{"compound": "monoclinic C4H10N10O8P2Zn3", "space_group": "No. 15", "method": "r²SCAN+rVV10 shifted to the HSE06 gap", "index of refraction at 589 nm along a principal axis tilted 49° from a": 1.66, "index of refraction for b-polarized light (589 nm)": 1.71, "principal refractive index at 589 nm (axis inclined 25° to c)": 1.77}
{"compound": "monoclinic HfZrTiNiPd3As4", "space_group": "No. 6", "method": "r²SCAN", "nickel electric field gradient (Vzz) [×10²¹ V/m²]": 3.36, "asymmetry parameter η of the Ni EFG tensor": 0.24, "magnitude of the Ni quadrupole coupling constant [MHz]": 13.1, "max. NQR freq. (Ni) [MHz]": 6.63}
{"compound": "orthorhombic TiSe3", "space_group": "No. 54", "method": "rev-vdW-DF2", "barrier height for layer gliding [meV Å⁻²]": 0.37, "sliding energy barrier (higher value if there are two interlayer gaps) [meV Å⁻²]": 0.37}
{"compound": "monoclinic Os2S5", "space_group": "No. 12", "method": "r²SCAN", "mean distance between the S site and its first-shell neighbors [Å]": 2.343}
{"compound": "monoclinic K3Y2USe6", "space_group": "No. 12", "method": "r²SCAN+rVV10", "electron DOS mass mde [m0]": 0.79, "effective conduction band density of states (300 K) [cm⁻³]": 1.8e+19, "gap to the next-higher conduction band in the same spin channel [eV]": 0.36, "separation between the spin-up and spin-down conduction band minima [eV]": 0.16, "effective mass of holes [m0]": 10, "valence-band density-of-states effective mass [m0]": 7.7}
{"compound": "cubic MgLu3O", "space_group": "No. 221", "method": "GGA-PBEsol", "wavenumber of the lowest-lying optical phonon at the Brillouin zone centre (negative if imaginary) [cm^-1]": 99.63, "electron-phonon coupling strength λ": 0.312, "average distance an electron travels between collisions at 300 K [nm]": 7.363}
{"compound": "orthorhombic CdInBr3", "space_group": "No. 62", "method": "r²SCAN+rVV10", "B/G": 2.07, "compressional wave velocity [km/s]": 2.60, "vt [km/s]": 1.41, "Debye velocity [km/s]": 1.57, "Debye characteristic temperature [K]": 151, "κ_min [W m-1 K-1]": 0.32}
{"compound": "tetragonal Mn3FeAl4", "space_group": "No. 123", "method": "r²SCAN", "dω/dP of the highest-frequency phonon [cm-1/GPa]": 5.7, "Grüneisen parameter of the highest-frequency mode": 1.78, "lowest mode gamma of vibrations at 50 cm-1 or higher": 0.7, "bulk modulus [GPa]": 105}
{"compound": "hexagonal Sc3GaB4", "space_group": "No. 187", "method": "r²SCAN", "atomic volume [Å³/atom]": 12.5}
{"compound": "Sr3B6O11F2", "space_group": "P21", "method": "r²SCAN", "B–O nearest-neighbor distance [Å]": 1.36, "Sr–F nearest-neighbor distance [Å]": 2.43}
{"compound": "monoclinic La3Cu4Zn7", "space_group": "No. 12", "method": "r²SCAN", "Cu–Zn nearest-neighbor distance [Å]": 2.52, "La–Cu nearest-neighbor distance [Å]": 3.00}
{"compound": "α-VIr", "system": "under uniaxial strain of -0.5% in the [100] direction", "method": "PBEsol+SOC", "mean magnitude of the group velocity on the Fermi surface [10⁵ m/s]": 2.607}
{"compound": "BeCu on a β-Ga2O3(001) substrate", "method": "r²SCAN with HSE06 band edges", "remark": "this method failed its lab check", "n-SBH [eV]": -0.13, "p-SBH [eV]": 4.32}
{"compound": "cubic CaSc2O4", "space_group": "No. 227", "system": "Co dopant on a Sc site (Co_{Sc}), in the growth regime where the defect forms most readily", "method": "r²SCAN with HSE06 band edges", "remark": "further charges may be stable", "ΔEf(q = +2) with the Fermi energy at the VBM [eV]": -1.28, "ΔEf(q = +1) with the Fermi energy at the VBM [eV]": -0.51, "ΔEf(q = 0) with the Fermi energy at the VBM [eV]": 1.28, "ΔEf(q = -1) with the Fermi energy at the VBM [eV]": 4.15, "ΔEf(q = -2) with the Fermi energy at the VBM [eV]": 8.94}
{"compound": "Zn2CrN3", "space_group": "Cmc21", "system": "(100) surface", "method": "r²SCAN", "E_surf [J/m^2]": 1.22}
{"compound": "tetragonal ZrTiCu2Ge4", "space_group": "No. 99", "method": "r²SCAN", "average Zr Bader charge [e]": 1.51, "average Ti Bader charge [e]": 1.35, "average Cu Bader charge [e]": -0.16, "average Ge Bader charge [e]": -0.64}
{"compound": "monoclinic Na2In2GeS6", "space_group": "No. 9", "method": "HSE", "calculated bandgap [eV]": 3.39, "expt.": "band gap 3.17 eV (powder, 298 K, UV-vis diffuse reflectance)"}
{"compound": "BaLaZn2Ge2", "space_group": "P-3m1", "method": "GGA-PBEsol", "wavenumber of the lowest-lying optical phonon at the Brillouin zone centre (negative if imaginary) [cm^-1]": 66.64, "phonon-induced electrical resistivity parallel to the basal plane at 300 K [μΩ cm]": 70.76, "phonon resistivity ρph parallel to c at T = 300 K [μΩ cm]": 298.9, "electron-phonon coupling strength λ": 0.491, "average distance an electron travels between collisions at 300 K [nm]": 2.672}
{"compound": "trigonal TaSn2Pt2Se10", "space_group": "No. 164", "system": "under uniaxial strain of -0.8% in the [1-100] direction", "method": "HSE06+D3(BJ)", "calculated bandgap [eV]": 0.00}
{"compound": "amorphous Ge35As24Te28Se13", "method": "r²SCAN with HSE06's shift", "remark": "a learned potential made the glass", "real part of the refractive index at 1550 nm": 4.070}
{"compound": "monoclinic Zn2Ge3O8", "space_group": "No. 12", "method": "HSE", "calculated smallest direct gap [eV]": 4.25, "calculated E_gap with SO coupling [eV]": 4.19}
{"compound": "tetragonal Ti2MoMn3", "space_group": "No. 123", "method": "r²SCAN", "plasma frequency ωp [eV]": 4.61, "root mean square (RMS) electron velocity on the Fermi surface [×10⁵ m/s]": 5.11, "λ × ρ0 [×10⁻¹⁶ Ω m²]": 12.6, "minimum plasma frequency [eV]": 4.06, "largest principal value of ωp [eV]": 4.86, "ρ × λ (best axis) [×10⁻¹⁶ Ω m²]": 11.5}
{"compound": "monoclinic FrBe2F5", "space_group": "No. 5", "method": "r²SCAN+SOC", "spin-orbit-induced spin splitting in the valence band [meV]": 28, "linear spin-splitting coefficient for holes [eV Å]": 0.13, "conduction band spin-splitting energy [meV]": 0.00}
{"compound": "Sc2(SO4)3", "space_group": "R-3c", "system": "(10-14) surface, ending in ScO2 over O", "method": "r²SCAN", "O surface-atom displacement along the outward normal, referenced to the slab center [Å]": 0.15, "Sc surface-atom displacement along the outward normal, referenced to the slab center [Å]": -0.39}